First-principles data

r2SCAN run on LaNiSn (C2/m) finished: volume = 23.4 Å³ per atom
HSE06 run on DyLiO2 (Pnma) (remark: 4f levels left out) finished: calculated band gap = 6.30 eV
PBEsol run on β-N4Si3 (P63/m) finished: lattice constant a = 7.628 Å, lattice constant c = 2.912 Å; vs experiment: a = 7.608, c = 2.91 Å (β)
PBE run on NbO5Ta (Pmn21), +2.4% biaxial strain in the (001) plane finished: longest distance from Ta to its first shell of neighbours = 2.218 Å, strain normal to the (001) plane = -1.900 %
PBEsol run on 4H-SZn, started as P63mc (remark: doubtful) finished: mean lattice thermal conductivity at 300 K = 34.26 W/(m K), mean lattice thermal conductivity at 300 K with a single isotope of each element = 38.81 W/(m K); vs experiment: SZn (cubic, F-43m): thermal conductivity = 26.6 W/(m K) (single crystal, 298 K)
MACE-MPA-0 (machine-learned potential) run on AgCu2Ru (I-4m2) finished: lowest optical phonon at the zone centre (negative if imaginary) = 132.2 cm⁻¹
PBE+D4 run on CdCl2 (R-3m), +0.8% uniaxial strain along [11-20] finished: calculated smallest direct gap = 3.349 eV; vs experiment: unstrained CdCl2 (R-3m): band gap = 6.4 eV (single crystal, near-normal-incidence reflectance)
r2SCAN run on InLaNi4 (Cmmm), element: Ni finished: mean screening shift of Ni 2p3/2 = -0.26 eV
r2SCAN+rVV10 run on Au3Nd3Sb4 (I-43d) (remark: 4f moments left out) finished: magnetic moment = 0.00 μB per atom
HSE06 run on Cu3Ga3Se4S2 (C2) finished: energy above competing phases = 11 meV/atom
LDA run on F3INa4 (Pm-3m) (remark: doubtful: the cell and its end members may not have kept one structure) finished: energy of mixing from NaI and NaF in the Fm-3m structure = 388.8 meV/atom
PBEsol+DMFT at 600 K with a fixed double counting run on B3Fe10 (C2/c), double counting: fixed, kelvin: 600 finished: magnetic ions' share of the states at the poorer edge of the gap by DMFT, taken as 0 if there is no gap or a wide band sets it = 0.0 %
r2SCAN run on KNaO3Ti (C2/c) finished: electronic permittivity = 3.14
r2SCAN+rVV10 run on PdSn (Pnma) finished: formation energy = -0.53 eV per atom
r2SCAN run on LaNiO3 (Pm-3m) finished: volume = 11.1 Å³ per atom; vs experiment: LaNiO3 (R-3c): volume = 11.25 Å³/atom (diffraction)
HSEsol run on cristobalite-type BPO4 (I-4), Ge substituting for P, 1 in 5 finished: calculated widest gap near the Fermi level = 6.983 eV, calculated gap between filled and empty levels = 0.346 eV, net spin moment of the cell = 1 μB, largest spin moment on one atom = 0.194 μB